| Formula | Symmetry | Method | Bulk modulus [GPa] | Shear modulus [GPa] | Young's modulus [GPa] | expt. |
|---|---|---|---|---|---|---|
| orthorhombic MgCoSi | Pnma | DFT-r2SCAN | 128 | 65 | 167 | - |
| trigonal KIrTe2 | P-3m1 | r2SCAN+rVV10 | 54 | 32 | 80 | - |
| KBr2Cl | P21/m | r2SCAN+rVV10 | 15 | 5 | 14 | - |
| tetragonal Co3Cu2Be2Al2 | I4/mmm | DFT-PBEsol | 184 | 113 | 281 | - |
| hexagonal NaZnAs | P63/mmc | DFT-r2SCAN | 40 | 27 | 66 | - |
| TaNbB4 | P6/mmm | DFT-r2SCAN | 306 | 208 | 509 | - |
| tetragonal ScMgPt2 | P4/mmm | DFT-r2SCAN | 144 | 51 | 136 | - |
| trigonal NaNiInF6 | P-31c | r2SCAN+U | 46 | 23 | 58 | - |
| rhombohedral potassium tin tribromide | R3c | r2SCAN+rVV10 | 12 | 2 | 6 | - |
| monoclinic aluminum arsenate | P2/c | DFT-r2SCAN | 247 | 157 | 389 | AlAsO4 (low-quartz type, P3121): bulk modulus = 36 GPa (single crystal, single-crystal X-ray diffraction in diamond-anvil cell) |